Computed values

rhombohedral Ba2SbCl (No. 166)
functional: HSEsol
calculated band-gap energy: 1.4 eV

trigonal ordered MoSe1.5Te0.5 (No. 156)
functional: HSE06@PBE
calculated band-gap energy: 1.0 eV
experiment: MoSe1.5Te0.5 (alloy, P63/mmc): optical gap = 1.42 eV (1 layer, photoluminescence peak)

rock salt MgO
functional: LDA
calculated band-gap energy: 5.0 eV
experiment: band gap = 7.8 eV (magnesia)

tetragonal SnZnTe2 (No. 140)
functional: RPBE
calculated band-gap energy: 0.0 eV

orthorhombic ordered InP0.8As0.2 (No. 44), +3% uniaxial strain along [010]
functional: PBE+D4
calculated band-gap energy: 0.2 eV

orthorhombic HfZrVTiO8 (No. 35)
functional: rSCAN
calculated band-gap energy: 0.7 eV

LiIrGa2 (Fm-3m), at 12 GPa
functional: LDA
calculated band-gap energy: 0.0 eV
experiment: LiIrGa2 (Fm-3m) at ambient pressure: band gap = 0 eV (a metal, no gap)

rhombohedral ordered Ga0.6Al0.4N (No. 160), +1.5% biaxial strain in the (0001) plane, other dimensions held
functional: r2SCAN
calculated band-gap energy: 2.6 eV
experiment: Ga0.6Al0.4N (alloy, wurtzite, P63mc): band gap = 4.22 eV (film, 295 K, optical transmission)

rhombohedral Ba3B2S6 (No. 167)
functional: HSE06
calculated band-gap energy: 4.0 eV

antifluorite Na2Se (Fm-3m), +2% uniaxial strain along [001], other dimensions held
functional: LDA
calculated band-gap energy: 2.0 eV

SrH2 (P63/mmc)
functional: HSE06
calculated band-gap energy: 2.2 eV

tetragonal TiCuCoAl (No. 99)
functional: PBEsol
calculated band-gap energy: 0.0 eV